pseudobrookite Ga2TiO5 was studied in DFT (r2SCAN), where its lattice constant a equals 3.639 Å, its lattice constant b equals 9.820 Å, its lattice constant c equals 9.991 Å, its density equals 4.973 g/cm³ and its mean distance to the nearest neighbour equals 1.890 Å.

ordered In0.75Ga0.25As0.25Sb0.75 (space group #160) (biaxially strained by +0.8% in the (10-10) plane) was studied in DFT-PBEsol, where its lattice constant a equals 4.452 Å, its lattice constant c equals 44.16 Å, its density equals 5.576 g/cm³, its mean distance to the nearest neighbour equals 2.697 Å, its shortest distance from As to its first shell of neighbours equals 2.647 Å and its longest distance from As to its first shell of neighbours equals 2.707 Å.

Within DFT (r2SCAN), Ba2PtNi3 (space group #166) ([0001] axis strained uniaxially by +2%) is found to have a lattice constant a of 5.411 Å, a lattice constant c of 13.37 Å, a density of 9.491 g/cm³, a mean distance to the nearest neighbour of 2.864 Å, a shortest distance from Ba to its first shell of neighbours of 3.173 Å and a longest distance from Ba to its first shell of neighbours of 3.325 Å.

Ge2SnTe4 (space group #12) (biaxially strained by -1.6% in the (001) plane) was studied in DFT (r2SCAN), where its lattice constant a equals 15.70 Å, its lattice constant b equals 4.041 Å, its lattice constant c equals 7.349 Å, its density equals 6.142 g/cm³, its mean distance to the nearest neighbour equals 2.889 Å and its shortest distance from Te to its first shell of neighbours equals 2.814 Å.

AlBN2 (space group Pmm2) (at 2 GPa) was studied in r2SCAN+rVV10, where its lattice constant a equals 2.746 Å, its lattice constant b equals 5.988 Å, its lattice constant c equals 4.987 Å, its density equals 2.666 g/cm³, its mean distance to the nearest neighbour equals 1.531 Å and its shortest distance from Al to its first shell of neighbours equals 1.723 Å.

Within r2SCAN+D3(BJ), zirconium diselenide (ZrSe2) (space group #166) is found to have a lattice constant a of 3.789 Å, a lattice constant c of 18.98 Å, a density of 5.260 g/cm³, a mean distance to the nearest neighbour of 2.690 Å and a shortest distance from Zr to another atom of 2.690 Å. Measurements on ZrSe2 (hexagonal, P-3m1) find a density of 5.48 g/cm³.

Sn substituting for Al (site 2 of 5) in La2AgAl7 (space group P-4m2) (1 in 28) was studied in DFT (r2SCAN), where its lattice constant a equals 4.393 Å, its lattice constant c equals 11.07 Å, its mean distance from the doped site to its 4 nearest neighbours equals 2.747 Å and its change in volume per atom equals 1.046 %.

Within DFT (r2SCAN), alpha-PbO2-type germanium dioxide (biaxially strained by -0.75% in the (001) plane) is found to have a lattice constant a of 4.278 Å, a lattice constant b of 5.286 Å, a lattice constant c of 4.796 Å, a density of 6.408 g/cm³, a mean distance to the nearest neighbour of 1.858 Å and a shortest distance from O to its first shell of neighbours of 1.858 Å. Measurements on unstrained GeO2 (phase not stated) find a density of 4.228 g/cm³ (298 K).

Within DFT (r2SCAN), Sr substituting for Nb in Nb3Ir (space group Pm-3n) (1 in 24) is found to have a lattice constant a of 5.177 Å, a mean distance from the doped site to its 14 nearest neighbours of 3.081 Å and a change in volume per atom of 1.755 %.

ordered Ga0.875Al0.125As0.125Sb0.875 (space group #160) was studied in DFT (r2SCAN), where its lattice constant a equals 4.305 Å and its lattice constant c equals 84.26 Å.

Within r2SCAN+D3(BJ), ordered Hf0.8Zr0.2S1.6Te0.4 (space group #12) is found to have a lattice constant a of 22.31 Å, a lattice constant b of 3.699 Å, a lattice constant c of 9.236 Å, a density of 5.886 g/cm³, a mean distance to the nearest neighbour of 2.563 Å and a β of the conventional cell of 102.9 °.

Within r2SCAN+rVV10, C5H10N2NiO8 (space group #2) (P = 4 GPa) is found to have a lattice constant a of 5.801 Å, a lattice constant b of 7.088 Å, a lattice constant c of 10.66 Å, a density of 2.272 g/cm³, a mean distance to the nearest neighbour of 1.135 Å and a shortest distance from Ni to its first shell of neighbours of 1.974 Å. When C5H10N2NiO8 (P-1) is measured, a = 6.109, b = 7.691, c = 10.741 Å (single crystal, 200 K, single-crystal X-ray diffraction, on the paper's own axes).